[r2SCAN+U] monoclinic MnPuO4(OH)2 in Cm, monoclinic: magnetisation = 0.52 T
[r2SCAN+rVV10] melt-quenched amorphous Ge–Te–Se–S (16 at.% Ge, 42 at.% Te, 29 at.% Se and 13 at.% S) (remark: a learned potential made the glass; this method failed its lab check; its conductivities tend to be low): Allen-Feldman thermal conductivity (600 K) = 0.125 W/(m K)
[r²SCAN] monoclinic RbLi7Si2O8 in C2/m, monoclinic: distance to the next valence band = 0.00 eV
[Tersoff (force field)] rhombohedral CSi5 in R32, rhombohedral, +0.5% biaxial strain in the (0001) plane: volume = 16.0 Å³ per atom
[BEEF-vdW] BaCaGa in P-1: volume = 36.5 Å³ per atom
[r2SCAN+rVV10] orthorhombic Ba2SiS4 in Ama2, orthorhombic: electrons per atom (filled shells, Ba 5p) = 6.0, band centre from the valence band top (filled shells, Ba 5p) = -11.73 eV, electrons per atom (filled shells, Si 3p) = 2.2, electrons per atom (filled shells, S 3p) = 5.1, band centre from the valence band top (filled shells, S 3p) = -1.46 eV
[r²SCAN] orthorhombic Mg2IrB6 in Pbam, orthorhombic: states at the Fermi level per eV per atom of its element (Ir 5d) = 0.076, states at the Fermi level per eV per atom of its element (B 2p) = 0.043
[r2SCAN+U] rhombohedral KNa2CeI6 in R3, rhombohedral: sizes of spin moments (with spin-orbit coupling, Ce) = 1.02 μB, net spin moment (with spin-orbit coupling) = 0.99 μB per formula unit
[r2SCAN+rVV10] orthorhombic Cs2KLuAs2 in Ibam, orthorhombic: band centre from the valence band top (filled shells, Lu 4f) = -4.32 eV, electrons per atom (filled shells, As 4s) = 1.7, band centre from the valence band top (filled shells, As 4s) = -9.09 eV, electrons per atom (filled shells, As 4p) = 4.5, band centre from the valence band top (filled shells, As 4p) = -0.98 eV
[r2SCAN+rVV10] P-6m2 MoP(10-10) on P21/c Ba3As14(001): shortest distance across = 2.33 Å, interface dipole = 0.682 eV
[rev-vdW-DF2+SOC] tetragonal CoPtNi2N in P4/mmm, tetragonal (remark: not the ground state): net moment = 0.00 μB per atom
[r2SCAN+rVV10] rhombohedral Cr3Mo3Ge2 in R32, rhombohedral: energy of formation = -0.02 eV per atom
[r2SCAN+U] monoclinic Cu2NiO4 in C2/c, monoclinic, (021) face, a half layer of O termination above a half layer of Cu, a half layer of O and O: filled surface states above valence top = 0.39 eV, tensile surface stress averaged over directions = 1.1 N/m
[r²SCAN] orthorhombic Sr2BiVO6 in Cmc21, orthorhombic, (221) face: surface energy = 0.67 J/m²
[HSE06] monoclinic LiMoBr6 in C2/m, monoclinic: sizes of the largest moments within atomic spheres (Mo) = 0.83 μB
[r²SCAN] BaZn6Ga12 in R-3m: mean Bader basin volume (Ba) = 27.2 Å³, mean Bader basin volume (Zn) = 16.8 Å³, mean Bader basin volume (Ga) = 19.4 Å³
[HSE06] cubic ordered In0.75Ga0.25P in P-43m, cubic: calculated band gap = 1.58 eV [experiment: In0.75Ga0.25P (P63mc): band gap = 1.6 eV (nanostructure, 10 K, photoluminescence assigned to band-to-band emission)]
[HSE06] tetragonal Al8NP7 in P-4m2, tetragonal, at 1.5 GPa: calculated band gap = 1.60 eV
[r²SCAN] triclinic KAsClF3 in P-1, triclinic: electron density of states mass = 9.7 m_e, effective density of conduction states at 300 K = 7.6e+20 per cm³, distance to the next conduction band = 0.01 eV, hole mass = 6.3 m_e, hole density of states mass = 7.8 m_e, effective density of valence states at 300 K = 5.4e+20 per cm³
[r2SCAN+U] double perovskite Ba2CoReO6: net moment = 0.20 μB per atom
[r²SCAN] trigonal La3NpP2N8 in P-3m1, trigonal: field gradient Vzz (P) = -3.67 ×10²¹ V/m², field gradient's asymmetry (P) = 0.00
[GGA-PBEsol] orthorhombic TaVC2 in Pmmn, orthorhombic: elastic Debye temperature = 693.6 K
[LDA] cubic Mg2LaAg in F-43m, cubic: lowest optical phonon at the zone centre (negative if imaginary) = 94.74 cm⁻¹
[r²SCAN] rhombohedral LaY2Cu2Al7 in R-3m, rhombohedral: permittivity at 633 nm (ε1) = 1.3, permittivity at 633 nm (ε2) = 29
[r²SCAN] cubic YNi4Pd in F-43m, cubic: unscreened plasma energy of free electrons = 3.24 eV, lowest plasmon = 8.98 eV, plasmonic quality −ε1/ε2 at 633 nm = 0.36, sunlight absorbed by an opaque piece = 36 %, daylight through a 10 nm film = 23 %, mean interband ε2 from 800 to 2500 nm = 49
[HSE06] CaNi2SiAs in I4mm, (100) surface, 6.0 Å film (remark: doubtful: it includes the strain energy of another functional's geometry): surface energy = 1.22 J/m²
[r2SCAN+rVV10] amorphous Zn75Sn16Ge9 oxide (remark: a learned potential made the glass): density = 5.70 g/cm³
[r²SCAN] cubic Rb4AcPa3O12 in Im-3m, cubic: colour CIELAB (L*) = 23, colour CIELAB (a*) = 0.00, colour CIELAB (b*) = -14, colour CIELAB (C*) = 14
[r²SCAN] cubic CeHgF6 in Fm-3m, cubic: energy above hull = 81 meV/atom, cohesive energy = 4.24 eV/atom, density = 4.29 g/cm³, formation energy with spin-orbit coupling = -3.017 eV/atom
[r²SCAN] SrLaMg2Ni in P4/mmm: interband ε2 (0.5 eV) = 31, interband ε2 (0.75 eV) = 29, interband ε2 (1 eV) = 26, interband ε2 (1.25 eV) = 20, interband ε2 (1.5 eV) = 15, interband ε2 (2 eV) = 13
[r²SCAN] rhombohedral Ba2Mg3Ga in R-3m, rhombohedral: nearest neighbours (Mg–Mg) = 3.18 Å, nearest neighbours (Mg–Ga) = 3.23 Å, nearest neighbours (Ba–Ga) = 3.72 Å
[HSE06] TiNi5 in Cmmm: lowest optical phonon at the zone centre (negative if imaginary) = 173.6 cm⁻¹